CaCo₃Si₂ (#191) | r²SCAN | C_abs/V of a small sphere in water (400–700 nm) 24 μm²/μm³ | C_abs/V of a small sphere in water (700–1350 nm) 5.5 μm²/μm³
BaSrO4 (Amm2) | PBEsol | theoretical density 4.263 g/cm³ | mean NN distance 1.826 Å | average nearest-neighbor distance around Sr (CN = 8) 2.591 Å | average nearest-neighbor distance around Ba (CN = 8) 2.620 Å
Co₂GePdSi₂ (#123) | r²SCAN | a-axis length 2.766 Å | c lattice constant 9.586 Å | theoretical density 7.996 g/cm³ | mean NN distance 2.446 Å | distance from palladium to the closest atom in its first coordination shell 2.665 Å | longest Pd bond length in the first coordination shell 3.133 Å
H₆MgRb₄ (#128) | r²SCAN | EFG V_zz (Rb) -8.62 ×10²¹ V/m² | quadrupole asymmetry parameter for rubidium 0.17 | absolute value of the nuclear quadrupole coupling constant of rubidium 27.8 MHz | highest pure quadrupole resonance frequency of rubidium 14.0 MHz | EFG V_zz (Mg) -1.51 ×10²¹ V/m² | quadrupole asymmetry parameter for magnesium 0.00
AgPd₅Sb (#123) | r²SCAN | C11 176 GPa | C12 122 GPa | C13 134 GPa | C33 181 GPa | C44 62.5 GPa | C66 51.6 GPa
Zr3NiPt2ZnIn2 (Amm2) | r²SCAN | C11 196 GPa | C12 105 GPa | C13 118 GPa | C22 243 GPa | C23 100 GPa | C33 244 GPa
Dy₂O₂Te(103) (I4/mmm) on top of Bi₂O₂Te(103) (I4/mmm) | r²SCAN+rVV10 | W_sep 1.67 J m-2 | shortest nearest-neighbor distance across the interface 2.26 Å | interfacial dipole shift -0.23 eV
C₁₈H₈N₄O₂ (#12), at 4 GPa | r²SCAN+D3(BJ) (remark: doubtful) | electron band mass 1.58 m_e
Dy₂Se₆Tl₂Zr (#12) | r²SCAN+rVV10 | formation energy per atom -1.6 eV/atom
CuNiP₂Sr (#119), zinc-on-nickel substitution (ZnNi), substitution level 1/5 | r²SCAN | substitutional energy 0.8 eV
As₂HfNi₂ (#139) | AM05 | formation energy per atom -0.5 eV/atom
NiPt (I41/amd) | r²SCAN | DOS at the Fermi level 1.05 per eV per atom
Co(0001) (P6₃/mmc) on top of ThN(111) (Fm3̄m) | r²SCAN+rVV10 | W_sep 3.74 J m-2 | shortest nearest-neighbor distance across the interface 2.69 Å | V_CPD 1.45 eV
Fr₂Se₂TeV (#12) | r²SCAN+rVV10 | formation energy per atom -1.1 eV/atom
TeZr₃ (#86) | r²SCAN | Zr–Te nearest-neighbor distance 2.86 Å
Al₂Co₃GaIn (#12) | PBEsol+DMFT | largest persistent d-electron local moment in the paramagnet 0.250 μB | largest instantaneous d-shell magnetic moment 1.353 μB | m*/m_band 1.574
BaCsH₆Ir (#216) | PBEsol | Hill shear modulus 9.08 GPa | Hill Young's modulus E_H 24.79 GPa | C11 48.02 GPa | C12 22.09 GPa | C44 7.13 GPa
F₅YZn (#15), holes | HSE06 with spin–orbit coupling | Seebeck coefficient (1e+18 cm⁻³ doping, 300 K) 674 μV/K | Seebeck coefficient (1e+19 cm⁻³ doping, 300 K) 475 μV/K | Seebeck coefficient (1e+20 cm⁻³ doping, 300 K) 277 μV/K | Seebeck coefficient (1e+21 cm⁻³ doping, 300 K) 89 μV/K
TiMoIr2Co4 (Cmmm) | SevenNet-l3i5 (machine-learned potential) | formation energy per atom -0.3 eV/atom
C54 TiSi2 (Fddd) | r²SCAN | bulk modulus B 149 GPa [lab value: bulk modulus 148.9 GPa (single crystal, Hill average of Nakamura's measured elastic constants)]
Ag₂F₈Ru (#12) | r²SCAN | phonon band centre 248 1/cm | Debye temperature from the first moment of the phonon density of states 476 K | max. phononic bandgap width 167 1/cm | zero-point energy (ZPE) 46.1 meV per atom | c_V(298 K) 0.501 J g⁻¹ K⁻¹
GaNiO₄Rh (#91) | r²SCAN+U | Ga–O nearest-neighbor distance 1.86 Å | Rh–O nearest-neighbor distance 2.04 Å | Ni–O nearest-neighbor distance 2.05 Å
Ba₂I₂MgS₂ (#139) | BLYP+D3(BJ) | volume 32 A^3/atom
NbPtTe5 (Cmcm) | r²SCAN+rVV10 | density of states at the Fermi level with spin-orbit coupling 0.22 per eV per atom